Simulation summary

When trigonal strontium digermanide (structure relaxed at the r²SCAN level) is calculated with HSE06 with spin-orbit coupling, the computed energy band gap is 0.00 eV.

When Cs3ZnI5 (Pnma) is calculated with DFT-HSE06, the computed energy band gap is 4.27 eV. As measured, it has an optical gap of 4.33 eV (zero-dimensional halide with isolated ZnI4 tetrahedra, diffuse reflectance).

We ran rev-vdW-DF2 on Mo3 Ta3 W2 (Pmmm) and found that its computed energy band gap is 0.00 eV.

We ran r2SCAN+rVV10 on Cs1 N10 Sr5 (Cmmm) and found that its computed energy band gap is 0.00 eV.